First-principles data

At the DFT-r2SCAN level, intermetallic HoIn (space group Pm-3m) (remark: 4f moments left out) shows a total magnetic moment per atom of 0.00 μB/atom.

At the DFT-r2SCAN level, manganese aluminum germanide (Mn6AlGe) (space group P4/mmm) shows an optical dielectric constant (real part, 633 nm) of 1.6 and an imaginary part of the dielectric constant at a wavelength of 633 nm of 22.

Measurements on YBO2Se (Cmc21) find a band gap of 3.45 eV (optical). According to B1WC, YBO2Se (space group Cmc2_1) has a theoretical VBM–CBM gap of 3.37 eV.

According to DFT-r2SCAN, Zr4Ru3Rh (space group Pmmm) has a K_0 of 187 GPa.

According to DFT-r2SCAN, intermetallic Ba8RhPd2In (space group P2/m) has a Ba 5d projected DOS at the Fermi level (states/eV per Ba atom) of 0.50, a Rh 4d projected DOS at the Fermi level (states/eV per Rh atom) of 0.089, a Pd 4d projected DOS at the Fermi level (states/eV per Pd atom) of 0.034, an In 5s projected DOS at the Fermi level (states/eV per In atom) of 0.032 and an In 5p projected DOS at the Fermi level (states/eV per In atom) of 0.89.

At the r2SCAN+rVV10 level, the AgCd2GaS4(010)/hexagonal cadmium sulfide (10-10) interface shows an interfacial work of separation of 1.03 J/m², a minimum interfacial distance of 2.53 Å and an interfacial dipole energy of 0.120 eV.

According to PBE0, yttrium at the zirconium position neighboring strontium at the zirconium position in m-zirconia (remark: the host may rearrange around Sr_Zr–Y_Zr(-1)) has a transition level ε(−/3−) measured from the VBM of 2.04 eV.

At the r2SCAN with HSE06 band edges level, sulfur at the nitrogen position in magnesium niobium nitride (Mg2NbN3) (space group C2/c) (site 4e at 0 0.1 0.25) (remark: further charges may be stable) shows a transition level ε(+/0) measured from the VBM of 2.12 eV.

At the DFT-r2SCAN level, intermetallic Sc6Rh2Al (space group Immm) shows a density of 4.48 g cm⁻³, a signed distance to the hull of all other phases (positive above) of 18 meV/atom, an E_coh of 4.90 eV/atom and a Fermi-level density of states of 0.95 per eV per atom.

At the r2SCAN+rVV10 with HSE06 band edges level, F on O's site in C5H5AgClN3O3 (space group P21212) (site 4c at 0.13 0.4 0.53) shows a zero-phonon line for electron capture in charge state 0 of 2.49 eV, a relaxation energy for electron capture in charge state 0 of 1.02 eV, a ⟨ħω⟩ (e⁻ capture, initial q = 0) of 101 meV, a classical activation energy for non-radiative electron capture by a centre of charge 0 of 0.53 eV, a free-to-bound emission peak (radiative electron capture, initial q = 0) of 1.47 eV and an emission linewidth at room temperature for electron capture by the 0 charge state of 0.77 eV.

At the DFT-r2SCAN level, SrPt2Al3 (space group C2/m) shows a maximum ρλ over the transport axes of 32.1 ×10⁻¹⁶ Ω m².

According to DFT-PBEsol, B5PAs3Sb (space group R3m) (+3% biaxial strain in the (10-10) plane) has a volume of 14.8 Å3/atom.